Simulation summary

crystal, symmetry, case, functional, computed band gap [eV], measured
InGaAlP₃, #8, "under biaxial strain of +1.6% in the (100) plane, other dimensions fixed", PBE0@PBE, 2.85, -
InGa₃S₄, #156, -, HSE06@PBE, 2.02, -
TlOF, #29, -, DFT-HSE06, 0.61, -
Li₃P₂, #71, -, DFT-r2SCAN, 0.00, -
CdAs₂, #98, -1% isotropic strain within the (001) plane, DFT-r2SCAN, 0.51, "unstrained CdAs2 (I4122): band gap = 0.99 eV (300 K, optical absorption)"
AgAuF₄, #12, -, DFT-HSE06, 2.79, -
Ag2AlIO6, R3, -, DFT-HSE06, 2.04, -
Zn₂SeTe, #115, +2% axial strain in the [001] direction, DFT-PBEsol, 0.86, "unstrained ZnSe0.5Te0.5 (alloy, F-43m): band gap = 2.3 eV"
Te₃O₄, #47, external pressure of 8 GPa, PBE+D3(BJ), 0.19, -
Li2GeO3, Cmc21, "(100) surface, 14.5 Å film", LAK, 4.62, bulk Li2GeO3 (Cmc21): optical gap = 6.0 eV
α-GeTe, R3m, "(11-20) surface, 8.3 Å film", HSE06@PBE, 0.91, "bulk GeTe (R3m): optical gap = 0.8 eV (crystalline, approximate absorption edge, probably Burstein-shifted above the true gap)"
Rb₂LiLuSb₂, #115, start: r²SCAN, GW (G0W0@r2SCAN), 2.58, -
In2HfSe4, P3m1, -, DFT-HSE06, 1.52, -
K2HF, P4/mmm, -, GW (G0W0@PBEsol), 6.87, -
MgBeF₄, #63, -, DFT-r2SCAN, 8.20, -
NaZnAs, P4/nmm, -, HSE06@PBE, 1.28, -
half-Heusler TiPtGe, #216, external pressure of 6 GPa, DFT-HSE06, 1.75, -
HBO₂, #19, -, DD-r2SCANH, 11.10, -
SrSiP₂, #140, -, HSE06+D3, 1.18, -
LiBeN, Pmn21, -, r2SCAN+rVV10, 3.46, -
Y₂Pt₃Zn, #26, -, DFT-r2SCAN, 0.00, -
Li₂B₄O₇, #110, -, DFT-r2SCAN, 6.57, optical gap = 7.3 eV (absorption edge)
Ti2CuGa, I4/mmm, on the lattice of Ti2CuAl, DFT-PBEsol, 0.00, -
Rb₂CrSnCl₆, #139, -, r2SCAN+U+rVV10, 0.00, -
rutile ZnF₂, -, external pressure of 16 GPa, GW (G0W0@PBEsol), 7.41, ZnF2 (P42/mnm) at ambient pressure: band gap = 7.0 eV
Ba₂ZrTiO₆, #123, "uniaxial [001] strain of +2%, laterally clamped", DFT-r2SCAN, 2.64, "unstrained Ba2ZrTiO6 (alloy, Pm-3m): band gap = 3.3 eV (diffuse reflectance)"
Rb₂Te, #225, lattice parameters set to Rb₂Se values, GW (G0W0@PBE), 3.67, unstrained Rb2Te (phase not stated): band gap = 3.3 eV
Ba₄Co₃O₉, #8, -, r2SCAN+U, 1.54, -
HfTiS₄, #115, -, GW (G0W0@PBE), 0.95, -
GeSiO4, P2, on the lattice of SnSiO4, HSE06@PBE, 5.83, -
MgO, Fm-3m, -, DFT (LDA), 4.62, band gap = 7.8 eV (magnesia)
SrAlSiH, #156, -, DFT-HSE06, 1.12, "optical gap = 0.63 eV (at an unstated temperature, by optical absorption)"